NiAs-type TiS: calculated and measured properties

Entropy at 300 K. Calculations give 43.1 J/(K mol TiS) with PET-OMAD-S (machine-learned potential) and 42.88 J/(K mol TiS) with DFT (PBEsol). Measurements give 13.5 cal/(mol K) (standard entropy, 298 K) and 56 J/(mol K) (standard entropy, hexagonal, 298 K).

Density. Calculations give 4.466 g/cm³ with DFT (PBE), 4.648 g/cm³ with DFT (PBEsol), 4.52 g/cm³ with r2SCAN+rVV10, 4.765 g/cm³ with DFT-LDA and 4.476 g/cm³ with r2SCAN meta-GGA. Experiment gives 4.57 g/cm³ (x-ray) and 4.46 g/cm³ (hexagonal, theoretical density).

Heat capacity at 300 K. Calculations give 44.4 J/(K mol TiS) with DFT (PBEsol) and 44.04 J/(K mol TiS) with PET-OMAD-S (machine-learned potential). In the lab it is 48.1 J/(mol K) (heat capacity, 298.15 K).

Formation energy. Calculations give -1.377 eV/atom with MS-PBEl, -1.588 eV/atom with r2SCAN meta-GGA, -1.55 eV/atom with the RPA on formation and cohesion (on PBE's orbitals), -1.59 eV/atom with DFT (PBEsol), -1.624 eV/atom with RPA@r2SCAN, -1.423 eV/atom with mBEEF, -1.5 eV/atom with AM05, -1.45 eV/atom with MACE-MPA-0 (machine-learned potential), -1.548 eV/atom with HSE06 hybrid DFT, -1.733 eV/atom with DFT-LDA, -1.497 eV/atom with TPSS, -1.442 eV/atom with DFT (PBE), -1.462 eV/atom with LAK and -1.654 eV/atom with SCAN+rVV10. Experiment gives -65 kcal/mol, or -1.41 eV/atom (formation enthalpy, 298 K) and -63.4 kcal/mol, or -1.37 eV/atom (formation enthalpy, 298 K).

Lattice constant a. Calculations give 3.183 Å with DFT-LDA, 3.267 Å with r2SCAN meta-GGA, 3.207 Å with DFT (PBEsol) and 3.258 Å with DFT (PBE). Measurements give 3.299 Å (diffraction).

Lattice constant c. Calculations give 6.416 Å with r2SCAN meta-GGA, 6.412 Å with DFT (PBEsol), 6.348 Å with DFT-LDA and 6.467 Å with DFT (PBE). Experiment gives 6.36 Å and 6.38 Å (diffraction).